{"formula": "rhombohedral BiSbSTe2", "sg": "R3m", "case": "two-dimensional crystal, 1L", "xc": "PBE+D3(BJ)", "cleavage energy E_cl [J/m²]": 0.49}
{"formula": "tetragonal Zr6Co2Cu", "sg": "I4/mcm", "case": "spin-restricted", "xc": "r²SCAN", "calculated density [g cm⁻³]": 7.30, "E_coh per atom [eV per atom]": 5.41, "density of states at the Fermi level [per eV per atom]": 0.872}
{"formula": "tetragonal B2NP", "sg": "P-4m2", "case": "biaxially strained by -1.5% in the (001) plane", "xc": "r²SCAN", "lattice strain perpendicular to the (001) planes [%]": 0.713}
{"formula": "tetragonal Ba3ZrO5", "sg": "I4/mcm", "xc": "r²SCAN", "calculated density [g cm⁻³]": 5.75, "E_coh per atom [eV per atom]": 5.99}
{"formula": "MgScV2O6", "sg": "P1", "xc": "r2SCAN+U fit to orders, Monte Carlo", "T_C (energy-mapping method) [K]": 95}
{"formula": "monoclinic Ca2LaSbO6", "sg": "Pc", "xc": "r²SCAN", "volume [Å³/atom]": 13.7}
{"formula": "zinc-blende GaP", "case": "external pressure of 1 GPa", "xc": "PBEsol", "average lattice thermal conductivity at 300 K [W m-1 K-1]": 108.8, "isotopically pure lattice thermal conductivity κ_pure at 300 K, averaged over x, y and z [W m-1 K-1]": 122.7, "measured": "GaP (cubic, F-43m) at ambient pressure: thermal conductivity 75.2 W/(m K) (298 K)"}
{"formula": "CsGeVO4", "sg": "P3m1", "xc": "r2SCAN+rVV10", "formation energy [eV per atom]": -2.24}
{"formula": "perovskite CsCaH3", "sg": "Pm-3m", "xc": "r²SCAN", "calculated min. direct gap [eV]": 3.64}
{"formula": "rhombohedral Mn2FeNbO6", "sg": "R3", "xc": "r2SCAN+U", "max. atomic moment [μB]": 4.15, "saturation magnetization [T]": 0.52, "lowest energy among non-FM spin configurations, referenced to FM [meV per magnetic atom]": -119}
{"formula": "TlAsO4", "sg": "I-4", "xc": "r²SCAN", "magnetic moment [Bohr magnetons per atom]": 0.00}
{"formula": "tetragonal NaScO2", "sg": "I4_1/amd", "case": "external pressure of 6 GPa", "xc": "PBEsol", "remark": "doubtful", "static k value": 26.1}
{"formula": "orthorhombic Cr2OCl2", "sg": "Fddd", "xc": "r2SCAN+U", "magnetic moment [Bohr magnetons per atom]": 0.00}
{"formula": "cubic AgCNi3", "sg": "Pm-3m", "xc": "r²SCAN", "DOS near E_F (about ±0.2 eV) [states/eV per atom]": 0.586, "spin polarisation in the vicinity of the Fermi level [%]": 30.27, "largest local magnetic moment (spin contribution) [μB]": 0.270}
{"formula": "orthorhombic Te2O3F2", "sg": "Pmn2_1", "xc": "r2SCAN+D4", "static k value": 8.0}
{"formula": "tetragonal Cs2SnGeI6", "sg": "I4/m", "xc": "r2SCAN+rVV10", "volume [Å³/atom]": 43.5}
{"formula": "hexagonal Be", "sg": "P6_3/mmc", "case": "external pressure of 6 GPa", "xc": "PBE", "DOS near E_F (about ±0.2 eV) [states/eV per atom]": 0.058, "Hill shear modulus [GPa]": 170.4, "E_Hill [GPa]": 367.0, "elastic constant C11 [GPa]": 353.1, "elastic constant C12 [GPa]": 45.62, "elastic constant C13 [GPa]": 20.52, "measured": "Be (P63/mmc) at ambient pressure: shear modulus 147 GPa, C13 14 GPa (single crystal, 300 K); Be (hcp, P63/mmc) at ambient pressure: Young's modulus 300 GPa, C11 292.3 GPa (single crystal), C12 26.7 GPa (single crystal)"}
{"formula": "AlNbRu2", "sg": "P4/mmm", "xc": "MACE-MPA-0 (machine-learned potential)", "Hill shear modulus [GPa]": 117.9, "E_Hill [GPa]": 307.6, "elastic constant C11 [GPa]": 428.3, "elastic constant C12 [GPa]": 173.6, "elastic constant C13 [GPa]": 179.3, "elastic constant C33 [GPa]": 438.0}
{"formula": "Be2CrO4H", "sg": "R-3m", "xc": "r2SCAN+rVV10", "calculated density [g cm⁻³]": 3.74, "E_coh per atom [eV per atom]": 5.62}
{"formula": "HfTiSi2", "sg": "P21/m", "case": "(010) surface, 5.5 Å film", "xc": "SevenNet-l3i5 (machine-learned potential)", "E_surf [J/m²]": 1.90}
{"formula": "rhombohedral Pb2DyTaO6", "sg": "R3", "xc": "r²SCAN", "remark": "4f levels left out", "calculated band gap [eV]": 3.44}
{"formula": "monoclinic Cs2Fe(SO4)F2", "sg": "P2_1", "xc": "r2SCAN+U", "volume [Å³/atom]": 19.7}
{"formula": "tetragonal MnRuSb", "sg": "P4/nmm", "xc": "r²SCAN", "formation energy with respect to competing phases [meV/atom]": -5, "density of states at the Fermi level [per eV per atom]": 0.28}
{"formula": "hexagonal La2O2S", "sg": "P-3m1", "case": "at 16 GPa", "xc": "PET-OMAD-S (machine-learned potential)", "Hill shear modulus [GPa]": 56.29, "E_Hill [GPa]": 148.9, "elastic constant C11 [GPa]": 231.0, "elastic constant C12 [GPa]": 135.3, "elastic constant C13 [GPa]": 72.51, "elastic constant C33 [GPa]": 238.8}
{"formula": "Ge2Se3Cl2", "sg": "Imm2", "xc": "DD-RSH-CAM with spin-orbit coupling", "calculated band gap [eV]": 2.81}
{"formula": "orthorhombic Pb(OH)2", "sg": "Fdd2", "xc": "r2SCAN+rVV10", "formation energy [eV per atom]": -1.11, "measured": "Pb(OH)2 (phase not stated): formation enthalpy -1.069 eV/atom (298 K)"}
{"formula": "monoclinic Li3ZnGaS4", "sg": "Pc", "xc": "r²SCAN", "calculated min. direct gap [eV]": 3.55}
{"formula": "rutile ZnF2", "case": "biaxially strained by +3% in the (001) plane", "xc": "PBEsol", "volume [Å³/atom]": 12.1, "measured": "unstrained ZnF2 (P42/mnm): volume 11.55 Å³/atom (diffraction)"}
{"formula": "antifluorite Rb2Te", "sg": "Fm-3m", "case": "uniaxial strain ∥ [001]: -3%", "xc": "GW (G₀W₀@LDA)", "calculated band gap [eV]": 3.20, "measured": "unstrained Rb2Te (phase not stated): band gap 3.3 eV"}
{"formula": "trigonal EuMn2Sb2", "sg": "P-3m1", "xc": "r²SCAN", "remark": "the magnetic order is undecided", "max. atomic moment [μB]": 6.88, "saturation magnetization [T]": 0.60, "absolute value of the spin polarization at E_F [%]": 92, "lowest energy among non-FM spin configurations, referenced to FM [meV per magnetic atom]": -138}
{"formula": "hexagonal Ba2Pt9B6", "sg": "P6/mmm", "xc": "r²SCAN", "formation energy [eV per atom]": -0.49}
{"formula": "tetragonal Ti2VC2N", "sg": "I4mm", "xc": "PBEsol", "minimum optical phonon frequency ω_min at the Γ point (imaginary modes negative) [cm-1]": 238.8}